PBE predicts that cubic Laves phase LuAl2 has a lattice constant a of 7.747 Å. In experiments on it, a = 7.744 Å (powder XRD).
r2SCAN predicts that CrMn2AlB4 (Pmmm) has a net magnetic moment of 0.00 μB/atom.
DD-r²SCANH gives Li6NCl3 (P-3m1) a calculated widest gap near the Fermi level of 4.348 eV and a calculated gap between filled and empty levels of 4.348 eV.
r²SCAN+U gives Li4Fe3V3W2O16 (P1) a net magnetic moment of 0.04 μB/atom.